Calculated properties

At the MACE-MPA-0 (machine-learned potential) level, V2OH2F2 [C2/c, No. 15] (under +2.4% shear between [010] and [001]) shows a total energy per atom referenced to zero strain of 0.536 meV per atom and a shearing stress (τ) of 0.887 GPa.
According to r2SCAN+rVV10 with HSE06 band edges, O_I in PbIBr [Pnma, No. 62] (at the defect's most favorable μ limit) (remark: further charges may be stable) has a formation energy E_f of the defect with charge 0 for a Fermi level at the top of the valence band of 2.70 eV and a formation energy E_f of the defect with charge -1 for a Fermi level at the top of the valence band of 3.42 eV.
At the DFT (r2SCAN) level, Mg4ZnTe5 [R3m] shows a me* of 0.19 m_e.
At the r2SCAN+SOC level, α-Nb2C [Pnma, No. 62] (remark: The undoped crystal's own electrons and holes change the coefficient by 10 μV/K or more up to 10²¹ per cm³ at 300 K, up to 10²¹ at 600 K and up to 10²¹ at 900 K, and the second set's often at heavier doping and lower temperature too. Those values, of which some even have their sign reversed, hang on the overlap, and on giving electrons and holes the same relaxation time. r2SCAN can close a real gap) shows an undoped Seebeck coefficient at room temperature of -29 μV K⁻¹, an undoped Seebeck coefficient at 600 K of -45 μV K⁻¹ and an undoped Seebeck coefficient at 900 K of -49 μV K⁻¹.
At the r2SCAN+rVV10 level, C14H24Cu2O18 [P-1, No. 2] shows a Vzz(Cu) of -13.2 ×10²¹ V/m², an EFG asymmetry (Cu) of 0.11, a Cu quadrupolar coupling constant CQ (absolute value) of 70.1 MHz and a highest zero-field quadrupole resonance frequency of the Cu nuclei of 35.1 MHz.
At the GFN1-xTB (tight binding) level, Ge3Si2C [P3m1] (+3% uniaxial strain along [0001]) shows a mean density of states in a window of roughly ±0.4 eV centred on EF of 0.213 states/eV per atom, a total energy per atom referenced to zero strain of 8.231 meV per atom and a uniaxial stress (+ tensile, − compressive) of 4.285 GPa.
According to MS1, Cd4SnSe5 [I4/mmm, No. 139] (-2% [110] uniaxial strain) has a mean density of states in a window of roughly ±0.2 eV centred on EF of 0.155 states/eV per atom.
At the DFT (r2SCAN) level, HfPd9In2 [P4/mmm, No. 123] shows a volume-normalized absorption cross section of a small nanosphere in water (400–700 nm) of 13 μm²/μm³ and a volume-normalized absorption cross section of a small nanosphere in water (700–1350 nm) of 4.6 μm²/μm³.
At the r2SCAN+U level, CuFeF6 [R-3, No. 148] shows a formation energy relative to the convex hull of 0.0 meV per atom and a crystallographic density Dx of 4.08 g cm⁻³.
According to r2SCAN+rVV10 with HSE06 band edges, Se_Br in CsNb4Br11 [Pmma, No. 51] (Wyckoff position 4j (0.09, 0.5, 0.22)) has a number of unpaired spins in charge state +1 of 0.00, a number of unpaired spins in charge state 0 of 1 and a number of unpaired spins in charge state -1 of 0.00.
According to DFT (r2SCAN), ZrNbAl4 [F-43m, No. 216] has an ωp of 3.97 eV, a root-mean-square Fermi velocity of 5.57 ×10⁵ m/s and a ρ·λ of 17.8 ×10⁻¹⁶ Ω m².
At the hybrid DFT (HSE06) level, V_O in Se2O5 [P21/c, No. 14] (4e site (0.21, 0.61, 0.88)) (remark: From another starting structure this defect rearranged the whole cell, so a lower form exists, its energies are upper limits, and its levels may be wrong) shows a trap level Et − Ev (0/−2) of 2.93 eV and a trap depth Ec − Et (0/−2) of 1.74 eV.
According to r2SCAN+rVV10, R-3 CaSnF6(01-12) on Immm CsS(011) has a separation work of 0.27 J/m2, a smallest cross-interface atomic separation of 3.00 Å and an interfacial dipole shift of 1.03 eV.
In the lab, MnCo2Ge (Fm-3m) at ambient pressure shows a saturation moment per atom of 1.272 μB (polycrystal, saturation magnetisation from M-H loops at 5 K). At the optB88-vdW+SOC level, MnCo2Ge [Fm-3m, No. 225] (under an applied pressure of 10 GPa) shows a magnetization M of 1.25 Bohr magnetons per atom.
At the DFT (r2SCAN) level, SrPa2PuO8 [I-4m2] shows a calculated bandgap of 1.13 eV.
At the r2SCAN+U level, RaMn2Am2O7 [I4/mmm, No. 139] shows a shortest Mn–O bond length of 1.98 Å, a shortest Am–O bond length of 2.29 Å and a shortest Ra–O bond length of 2.79 Å.
At the DFT (r2SCAN) level, Y3MgAu4 [R-3m] shows an Y 4d PDOS at EF (states/eV/Y atom) of 0.67 and an Au 5d PDOS at EF (states/eV/Au atom) of 0.067.
According to DFT (r2SCAN), Sc2HfCu3 [Cmmm, No. 65] has an ωp of 4.46 eV, a root-mean-square Fermi velocity of 4.15 ×10⁵ m/s, a ρ·λ of 10.8 ×10⁻¹⁶ Ω m², a min. plasma freq. of 4.21 eV, a largest principal value of ωp of 4.81 eV and a product of resistivity and electron mean free path along the most favourable axis of 9.92 ×10⁻¹⁶ Ω m².
At the r2SCAN+rVV10 level, the (001) surface of MnAl2Te4 [I-42m] (ending in half a plane of Mn over 2 Te) shows an outward displacement of the outermost Mn atoms relative to the slab centre of -2.77 Å.
According to DFT (r2SCAN), Ga_Al (site 4 of 7) in WAl4 [Cm, No. 8] (substitution level 1/24) has a mean density of states in a window of roughly ±0.4 eV centred on EF of 0.303 states/eV per atom.
At the r2SCAN+SOC level, ZnZrCl6 [P-31c, No. 163] shows a valence-band spin splitting of 0.00 meV, a linear-in-k valence-band spin-splitting parameter of 0.00 eV Å, a conduction-band spin splitting Δc of 0.00 meV and a spin-splitting coefficient α for conduction electrons of 0.00 eV Å.
At the DFT (r2SCAN) level, SrCaAg2P2 [P-3m1] shows an average phonon frequency of the Sr atoms of 111 cm⁻¹, an average phonon frequency of the Ca atoms of 158 cm⁻¹, an average phonon frequency of the Ag atoms of 99 cm⁻¹ and an average phonon frequency of the P atoms of 220 cm⁻¹.
At the PET-OMat-S+D3(BJ) (machine-learned potential) level, InGa3Te3Se [P3m1] (+1.5% biaxial strain in the (0001) plane, other dimensions held) shows a lowest ω_opt(Γ) (< 0 if imaginary) of 18.04 cm⁻¹.
According to r2SCAN+rVV10, Li3Ta4S8 [P-3m1, No. 164] has a magnetization M of 0.00 Bohr magnetons per atom.